The electron affinity of the vanadium atom is 0.53 eV.

The electron affinity of the silver atom is 1.30 eV.

The measured electron affinity of bromine is 3.36 eV.

Uranium has an electron affinity of 0.31 eV.

Bismuth has an electron affinity of 0.94 eV.

What is the electron affinity of beryllium? It is zero or negative, since the atom doesn't bind an extra electron.